Simulation summary

Task: estimate the r2SCAN meta-GGA result for rhombohedral PbZnF6 (space group R-3).
Answer: volume 13.8 Å³/atom
In the lab, PbZnF6 (R-3) shows a volume of 13.86 Å³/atom (diffraction).

Q: What does r2SCAN meta-GGA give for trigonal Pd9Au2Bi4 (space group P-3m1)?
A: The states at the Fermi level per eV per atom of its element (Pd 4d) is 0.24, the states at the Fermi level per eV per atom of its element (Au 5d) is 0.073, the states at the Fermi level per eV per atom of its element (Bi 6s) is 0.035 and the states at the Fermi level per eV per atom of its element (Bi 6p) is 0.37.

Task: estimate the r2SCAN meta-GGA result for trigonal CsNbMoO6 (space group P3).
Answer: electrons per atom (filled shells, O 2p) 4.8 and band centre from the valence band top (filled shells, O 2p) -1.91 eV

Task: estimate the r2SCAN+rVV10 result for Mg7SBr12 (space group R-3).
Answer: mean electron effective mass 0.31 m_e

Q: What does r2SCAN meta-GGA give for monoclinic MgZnO2 (space group Cm)?
A: The formation energy is -2.25 eV/atom.

Task: estimate the r2SCAN shifted to the HSE06 gap result for tetragonal Li2LaGdF8 (space group I-4).
Answer: refractive index at 589 nm (across c) 1.48 and refractive index at 589 nm (along c) 1.49

Q: What does r2SCAN+rVV10 give for La6SbP2Se3 (space group C2/m)?
A: The volume is 29.1 Å³/atom.

Q: What does r2SCAN meta-GGA give for monoclinic Ba4Sn3Ge9 (space group Cm)?
A: The transverse speed of sound in a polycrystal is 2.149 km/s and the elastic Debye temperature is 236.9 K.

Q: What does r2SCAN meta-GGA give for monoclinic PbSnS2 (space group C2/m)?
A: The lowest optical phonon at the zone centre (negative if imaginary) is -68.76 cm⁻¹.

Q: What does r2SCAN with HSE06 band edges give for F_{O} in tetragonal NbO(AsO4) (space group P4/n) (2c site (0.25, 0.25, 0.73), most favorable growth conditions for this defect) (remark: further charges may be stable)?
A: The formation energy with Fermi level at valence band top (charge +1) is -2.82 eV and the formation energy with Fermi level at valence band top (charge 0) is 1.20 eV.

Q: What does r2SCAN+rVV10 shifted to the HSE06 gap give for monoclinic Rb2SnS3 (space group C2/m)?
A: The refractive index at 589 nm (along b) is 1.98, the refractive index at 589 nm (at 61° from a) is 2.08 and the refractive index at 589 nm (at 26° from c) is 2.11.

Task: estimate the r2SCAN, for its lowest face result for Sr2NbO4 (space group I4/mmm).
Answer: surface energy 0.87 J/m²

Task: estimate the r2SCAN+rVV10 result for Ag2CrTe4 (space group Imma).
Answer: sizes of spin moments (with spin-orbit coupling, Cr) 3.01 μB

Task: estimate the r2SCAN+rVV10 result for tetragonal CdIn2GeP4 (space group I-42m).
Answer: lattice thermal conductivity in its best direction at 300 K by the Boltzmann equation in r2SCAN 20.23 W/(m K)

Q: What does rMS-RPBEl give for monoclinic SrTa2S4O2 (space group C2) (remark: doubtful)?
A: The mean electron effective mass is 1.57 m_e.

Task: estimate the r2SCAN meta-GGA result for tetragonal CaPt2As2 (space group P4/nmm).
Answer: nearest neighbours (Pt–As) 2.43 Å and nearest neighbours (Ca–Pt) 3.30 Å

Q: What does r2SCAN meta-GGA give for the 4H-SiC/a-Hf0.9Zr0.1O2 interface (remark: a learned potential made the glass)?
A: The insulator density is 8.40 g/cm³ and the insulator's optical permittivity is 4.05.

Q: What does r2SCAN meta-GGA give for the orthorhombic MgZn2S3 (132) surface (space group Imm2) (top layer MgZn2S3, then MgZn2S3, from the bulk band edges)?
A: The surface electron affinity is 3.38 eV.

Task: estimate the r2SCAN meta-GGA result for monoclinic Ca2Au2InAl3 (space group Cm).
Answer: states at the Fermi level 0.29 per eV per atom

Task: estimate the r2SCAN meta-GGA result for Ca2RhPt3Sn4 (space group P-4m2).
Answer: volume 21.8 Å³/atom

Task: estimate the r2SCAN meta-GGA result for monoclinic RbGa2P5O16 (space group Pc).
Answer: nearest neighbours (P–O) 1.48 Å, nearest neighbours (Ga–O) 1.89 Å and nearest neighbours (Rb–O) 3.04 Å

Task: estimate the r2SCAN meta-GGA result for alpha-titanium silicon carbide.
Answer: longitudinal speed of sound 9.31 km/s, transverse speed of sound 5.73 km/s and Debye temperature 821 K
As measured, Ti3SiC2 (P63/mmc) has a longitudinal speed of sound of 9.14 km/s (polycrystal), a transverse speed of sound of 5.613 km/s (polycrystal, ultrasonic pulse-echo) and a Debye temperature of 804 K (polycrystal, from elastic constants).

Task: estimate the r2SCAN meta-GGA result for nitratine (sodium nitrate) (space group R-3c).
Answer: highest polar longitudinal frequency 1487 cm-1

Q: What does r2SCAN+rVV10 give for monoclinic KAgLa2Br8 (space group P2/m)?
A: The calculated least direct gap is 2.95 eV.

Task: estimate the r2SCAN meta-GGA result for La2AgO4 (space group I4/mmm).
Answer: bulk modulus 130 GPa

Task: estimate the r2SCAN0 result for monoclinic cadmium telluride (CdTe) (space group Cm).
Answer: volume 34.8 Å³/atom
Measurements on CdTe (F-43m) find a volume of 34.01 Å³/atom (diffraction).

Q: What does HSE06 hybrid DFT give for triclinic C2H9NO6P2 (space group P-1)?
A: The calculated least direct gap is 7.60 eV and the calculated band gap with spin-orbit coupling is 7.53 eV.

Task: estimate the DFT (PBEsol) result for trigonal Na2ThAs2 (space group P-3m1) (at the lattice parameters of Na2ThP2).
Answer: bulk modulus 65 GPa

Q: What does r2SCAN with HSE06 band edges give for v_{O} in cubic calcium indate (CaIn2O4) (space group Fd-3m) (under the most favorable growth conditions for the defect) (remark: further charges may be stable)?
A: The formation energy with Fermi level at valence band top (charge +2) is -3.10 eV, the formation energy with Fermi level at valence band top (charge +1) is -1.00 eV and the formation energy with Fermi level at valence band top (charge 0) is 1.65 eV.

Task: estimate the r2SCAN meta-GGA result for orthorhombic Ba2PdH6 (space group Cmce).
Answer: mean Bader charge (Ba) 1.47 e, mean Bader charge (Pd) -0.09 e and mean Bader charge (H) -0.47 e

Q: What does r2SCAN meta-GGA give for Ti2NbV (space group Fm-3m)?
A: The shear modulus is 28 GPa and the Young's modulus is 75 GPa.

Task: estimate the r2SCAN+U result for monoclinic MgFe2(PO4)2 (space group C2/c).
Answer: mean Bader basin volume (Mg) 5.1 Å³, mean Bader basin volume (Fe) 10.7 Å³, mean Bader basin volume (P) 2.7 Å³ and mean Bader basin volume (O) 14.7 Å³